We ran r2SCAN with HSE06 band edges on interstitial H in Ba(PF6)F [P-1] (in the growth that favours it most) and found that its ΔHf (EF = E_VBM + Eg/2) is 1.36 eV. We ran r2SCAN on Y2RuRhZn [Imm2, orthorhombic] and found that its B0 is 111 GPa. We ran a dielectric-dependent hybrid + SOC on the junction between β-Al0.5Ga1.5O3 and β-AlGaO3 (substrate: β-AlGaO3(010)) (remark: this method failed a lab check: barrier for holes) and found that its hole barrier from the first layer into the second layer is 0.0874 eV. We ran SOGGA on TaVIr6Al4 [I4/mmm, tetragonal] and found that its ΘD (elastic) is 433.8 K. When BiIn4Te3 [I4/mmm, tetragonal] is calculated with r2SCAN+rVV10, the shear modulus is 23 GPa and the Young's modulus (Y) is 61 GPa. When Pd3Au3In2 [Pmmm] is calculated with r2SCAN, the elastic tensor component C44 is 46.7 GPa, the elastic tensor component C55 is 37.6 GPa and the elastic tensor component C66 is 43.5 GPa. When MgTa2Zr [P4mm] (on the lattice of MgHf2Zr) is calculated with r2SCAN, the density of states within about 0.2 eV of the Fermi energy is 1.141 states/eV per atom, the Fermi-surface average of vF is 2.384 10⁵ m/s, the ħω_p (directional average) is 3.427 eV, the ab-plane unscreened plasma frequency is 3.876 eV, the c-axis Drude plasma frequency is 2.280 eV and the bulk resistivity × MFP, directional mean is 13.57 10⁻¹⁶ Ω m². We ran r2SCAN+U on NaFe2F6 [P42nm, tetragonal] and found that its distance to the convex hull is 2 meV per atom and its density is 3.69 g/cm3. We ran r2SCAN on La2B4O9 [P-1, triclinic] and found that its elastic tensor component C24 is -28.0 GPa, its elastic tensor component C25 is 1.4 GPa, its elastic tensor component C26 is -6.2 GPa, its elastic tensor component C34 is -12.5 GPa, its elastic tensor component C35 is -4.2 GPa and its elastic tensor component C36 is -8.9 GPa. When ScTi2Mn9 [R-3m] is calculated with r2SCAN, the volume magnetization μ0M is 0.43 T and the spin polarization at the Fermi level is 37 %. When Fe6AlGe [P4/mmm] is calculated with r2SCAN, the largest phonon frequency in the Brillouin zone is 373 cm^-1, the average phonon frequency ⟨ω⟩ is 219 cm^-1, the Debye temperature from the mean phonon frequency is 420 K, the largest phonon band gap is 37 cm^-1, the ZPVE is 40.8 meV per atom and the gravimetric heat capacity at constant volume (298 K) is 0.415 kJ/(kg K). When Pt6GaGe [I-42m, tetragonal] (-1.6% biaxial strain in the (001) plane) is calculated with HSE06, the density of states within about 0.2 eV of the Fermi energy is 0.426 states/eV per atom, the total energy per atom referenced to zero strain is 5.487 meV per atom and the ⟨σ∥⟩ (tension positive) is -3.720 GPa. When amorphous Si0.7B0.3O1.368N0.321 is calculated with r2SCAN+rVV10 (remark: a learned potential made the glass), the density is 2.154 g/cm3, the Young's modulus (Y) is 65.2 GPa, the mean cation coordination number is 3.66, the average nearest-neighbor bond length is 1.586 Å and the ΔE_form is -2.42 eV/atom. When RuIn2 [P4/mmm, tetragonal] is calculated with r2SCAN, the Ru–In nearest-neighbor distance is 2.74 Å. When V3Mn4Al [Pmmm, orthorhombic] is calculated with r2SCAN+rVV10, the B0 is 102 GPa. When MnCo2ZnN [P4/mmm] is calculated with r2SCAN, the local magnetic moment on Mn is 2.96 μ_B, the local magnetic moment on Co is 1.31 μ_B and the local magnetic moment on Zn is -0.10 μ_B. We ran r2SCAN+rVV10 on a tetragonal ZrO2 (101)/hexagonal MoTe2 (0001) stack and found that its interfacial work of separation is 0.479 J/m², its shortest film–substrate distance is 3.30 Å and its interfacial dipole is 0.502 eV. When A15 triniobium aluminide (at 3 GPa) is calculated with PBEsol, the volume is 16.7 Å3/atom. We ran r2SCAN+D4 on Ra2S [P-3m1, trigonal] and found that its heat of formation is -1.38 eV/atom. We ran r2SCAN on amorphous Ge34Te45S21 (remark: a learned potential made the glass) and found that its static dielectric constant is 20.624. We ran r2SCAN on zinc monoarsenide (ZnAs) [P-1, triclinic] and found that its solar absorptance αs (opaque) is 61 %, its daylight transmittance of a 10 nm film is 29 %, its width of the hyperbolic region is 0.00 eV and its average imaginary part of the interband relative permittivity (800–2500 nm) is 6.7. When KNa2Ag3O6 [C2/m, monoclinic] is calculated with r2SCAN+D4, the calculated bandgap is 0.66 eV. When CaLaCu2Si2Ge2 [Amm2] (1 + 1 superlattice) is calculated with HISS, the volume is 18.9 Å3/atom. We ran strained cells' stresses (r2SCAN) on uranyl divanadate (U2V2O11) [P21/c, monoclinic] and found that its P-wave modulus (AMSET input) is 69 GPa. We ran r2SCAN on La2MgNbO6 [P21/c] and found that its volume magnetization μ0M is 0.091 T. We ran vdW-DF2 on B20 RuGe [P213] and found that its calculated bandgap is 0.06 eV. Measurements on RuGe (P213) find a band gap of 0.15 eV (B20 cubic, ceramic, electrical resistivity). We ran PET-MAD-S 1.6 (machine-learned potential) on AgTeF6 [Fm-3m, cubic] and found that its heat of formation is -1.84 eV/atom. When La2Pt4Ge3Bi [P-4m2, tetragonal] is calculated with r2SCAN, the Pt–Ge nearest-neighbor distance is 2.44 Å, the Pt–Bi nearest-neighbor distance is 2.73 Å and the La–Pt nearest-neighbor distance is 3.32 Å. When the (001) surface of Ru5PdGa6 [Immm] (19.1 Å film) is calculated with HSE12s, the calculated bandgap is 0.00 eV. We ran r2SCAN on WMo5 [C2/m, monoclinic] and found that its Drude plasma frequency is 7.95 eV, its Fermi-surface rms average of vF is 8.58 ×10⁵ m/s, its ρλ is 7.02 ×10⁻¹⁶ Ω m², its plasma frequency along the direction where it is lowest is 7.92 eV, its ωp,max is 7.98 eV and its resistivity–mean free path product along the best axis is 6.88 ×10⁻¹⁶ Ω m². When germanium disulfide (GeS2) [I-42d, tetragonal] (-1.2% biaxial strain in the (110) plane) is calculated with HISS (remark: without LO-TO splitting), the highest-frequency Γ mode without LO–TO splitting is 435 cm^-1. When Ta6AlSn [Pm-3, cubic] is calculated with MACE-MPA-0 (machine-learned potential), the min. optical phonon freq. at Γ (imag. as negative) is 63.37 cm^-1.